compound, symmetry, case, experimental value, functional, remark, atomic volume [Å³/atom]
intermetallic Mo₂RhAl₅, P4/mmm, -, -, PET-OMat-S (machine-learned potential), -, 15.1
BaIn2, P63/mmc, -, -, r²SCAN, -, 33.2
lutetium silver zinc phosphide LuAgZnP₂, P3m1, -, -, GGA-PBEsol, -, 18.1
ZnS, P63/mmc, -, "ZnS (8-layer polytype, P63mc): volume 19.71 Å³/atom (diffraction)", PBE+D3(BJ), -, 16.2
MgTaOs2, Fm-3m, -, -, r²SCAN, -, 15.3
face-centered cubic aluminium, -, -1% biaxial strain in the (110) plane, unstrained Al (Fm-3m): volume 16.60 Å³/atom (diffraction), RPBE, "doubtful: the k-mesh, or the interpolation on it, may be too coarse", 16.5
Na7Mn2Cl8F3, Pmm2, -, -, r2SCAN+U, -, 21.1
intermetallic MgIrBi, F4̄3m, -, -, r²SCAN, -, 21.8